First-principles data

Task: estimate the HSE06 hybrid DFT result for IrV3O9 (space group C2/c).
Answer: theoretical minimum direct band gap 1.71 eV

Task: estimate the HSE06 hybrid DFT result for RbTmO2 (space group R-3m) (remark: 4f levels left out).
Answer: theoretical minimum direct band gap 5.37 eV

Q: What does HSE06 hybrid DFT give for SrCuNb2O6F (space group I-4m2)?
A: The theoretical minimum direct band gap is 1.43 eV, the theoretical band-gap energy (incl. SOC) is 1.28 eV and the theoretical minimum direct band gap with spin-orbit coupling is 1.41 eV.

Task: estimate the r²SCAN+rVV10 result for LaBr2F (space group P6_3/mmc).
Answer: theoretical minimum direct band gap 4.09 eV

Q: What does r²SCANh give for Bi3Ge5BTeO18 (space group P1)?
A: The theoretical minimum direct band gap is 4.67 eV, the ρ is 5.93 g/cm3 and the ΔE vs. competing phases is 45 meV atom⁻¹.

Q: What does HSE06 hybrid DFT give for LaTiO3Br (space group C2/m)?
A: The theoretical minimum direct band gap is 4.56 eV and the theoretical band-gap energy (incl. SOC) is 4.48 eV.

Q: What does HSE06 hybrid DFT give for Ag4SnSe4 (space group Cmcm)?
A: The theoretical minimum direct band gap is 0.10 eV, the theoretical band-gap energy (incl. SOC) is 0.05 eV and the theoretical minimum direct band gap with spin-orbit coupling is 0.05 eV.

Experimentally, Ba2OTe (P4/nmm) has an optical gap of 2.93 eV (for light polarised perpendicular to c, at an unstated temperature, by optical absorption, on a thin flake of a single crystal).
Q: What does HSE06 hybrid DFT give for Ba2OTe (space group P4/nmm)?
A: The theoretical minimum direct band gap is 2.61 eV and the theoretical band-gap energy (incl. SOC) is 2.37 eV.

Q: What does HSE06 hybrid DFT give for CsPuTaO6 (space group Imma)?
A: The theoretical minimum direct band gap is 2.46 eV.

Task: estimate the HSE06 hybrid DFT result for Pb2VO(SeO3)3 (space group P2_1/c).
Answer: theoretical minimum direct band gap 3.59 eV and theoretical band-gap energy (incl. SOC) 3.54 eV

Task: estimate the HSE06 hybrid DFT result for C2H6CuISe (space group P21/c).
Answer: theoretical minimum direct band gap 3.98 eV, theoretical band-gap energy (incl. SOC) 3.73 eV and theoretical minimum direct band gap with spin-orbit coupling 3.84 eV

Q: What does r²SCAN+rVV10 give for Rb3La3PaSe8 (space group R-3m)?
A: The theoretical minimum direct band gap is 0.79 eV and the theoretical band-gap energy (incl. SOC) is 0.65 eV.

Q: What does r²SCAN+U+rVV10 give for KCoVCl6 (space group C2)?
A: The theoretical minimum direct band gap is 1.46 eV.

Q: What does DD-RSH-CAM with spin-orbit coupling give for Sr2Bi2O5 (space group Pnma) (on the r2SCAN structure)?
A: The theoretical minimum direct band gap is 4.12 eV.

Q: What does HSE06 hybrid DFT give for C14H15N5O4 (space group P-1)?
A: The theoretical minimum direct band gap is 1.95 eV and the theoretical band-gap energy (incl. SOC) is 1.95 eV.

Q: What does HSE06 hybrid DFT give for Mg9Zn2As4Te5 (space group I-4m2)?
A: The theoretical minimum direct band gap is 1.54 eV.

Task: estimate the HSE06 hybrid DFT result for LiBeF3 (space group C2/c).
Answer: theoretical minimum direct band gap 10.78 eV and theoretical band-gap energy (incl. SOC) 10.71 eV

Q: What does HSE06 hybrid DFT give for RaFe2CmO5 (space group P4/mmm)?
A: The theoretical minimum direct band gap is 0.27 eV.

Q: What does HSE06 hybrid DFT give for Na2TiPoO6 (space group R3)?
A: The theoretical minimum direct band gap is 2.89 eV, the theoretical band-gap energy (incl. SOC) is 2.87 eV and the theoretical minimum direct band gap with spin-orbit coupling is 2.91 eV.

Task: estimate the HSE06 hybrid DFT result for CsSbSe3 (space group P2_1).
Answer: theoretical minimum direct band gap 2.00 eV and theoretical band-gap energy (incl. SOC) 1.85 eV

Task: estimate the HSE06 hybrid DFT result for ordered Mg2Sn0.5Si0.5 (space group R-3m).
Answer: theoretical minimum direct band gap 1.02 eV, theoretical band-gap energy (incl. SOC) 0.12 eV and theoretical minimum direct band gap with spin-orbit coupling 0.88 eV

Task: estimate the HSE06 hybrid DFT result for C18H14Cl2PdS2 (space group P-1).
Answer: theoretical minimum direct band gap 3.39 eV and theoretical band-gap energy (incl. SOC) 3.35 eV

Q: What does r²SCAN+rVV10 give for C15H14INO (space group P21)?
A: The theoretical minimum direct band gap is 2.82 eV and the theoretical band-gap energy (incl. SOC) is 2.80 eV.

Task: estimate the HSE06 hybrid DFT result for Cs2GeSe4 (space group C2/m).
Answer: theoretical minimum direct band gap 2.66 eV and theoretical band-gap energy (incl. SOC) 2.54 eV

Task: estimate the HSE06 hybrid DFT result for Na2Rh2GeSe6 (space group C2/m).
Answer: theoretical minimum direct band gap 1.98 eV and theoretical band-gap energy (incl. SOC) 1.81 eV

Experiment gives PbO (P4/nmm) a smallest direct gap of 2.84 eV (300 K, optical absorption). Experiment gives PbO (α-PbO litharge, tetragonal, P4/nmm) a band gap of 1.92 eV.
Task: estimate the r²SCAN+rVV10 result for PbO (space group Aem2).
Answer: theoretical minimum direct band gap 2.31 eV and theoretical band-gap energy (incl. SOC) 1.87 eV

Q: What does HSE06 hybrid DFT give for Ba2YCu3O6F (space group Pmmm)?
A: The theoretical minimum direct band gap is 2.62 eV.

Q: What does HSE06 hybrid DFT give for Na3Pu2VSe6 (space group C2/m)?
A: The theoretical minimum direct band gap is 0.88 eV.

Q: What does HSE06 hybrid DFT give for Sr2(Cl2)(SeO4)2 (space group C2/m)?
A: The theoretical minimum direct band gap is 4.17 eV and the theoretical band-gap energy (incl. SOC) is 4.10 eV.

Task: estimate the HSE06 hybrid DFT result for Ac2ZnCoO6 (space group Fm-3m).
Answer: theoretical minimum direct band gap 2.47 eV and theoretical band-gap energy (incl. SOC) 1.97 eV

Task: estimate the HSE06 hybrid DFT result for RbTl3(SeO4)2 (space group P-3m1).
Answer: theoretical minimum direct band gap 4.54 eV, theoretical band-gap energy (incl. SOC) 4.36 eV and theoretical minimum direct band gap with spin-orbit coupling 4.38 eV

Q: What does HSE06 hybrid DFT give for RbKVSeS2 (space group C2/m)?
A: The theoretical minimum direct band gap is 2.15 eV and the theoretical band-gap energy (incl. SOC) is 1.99 eV.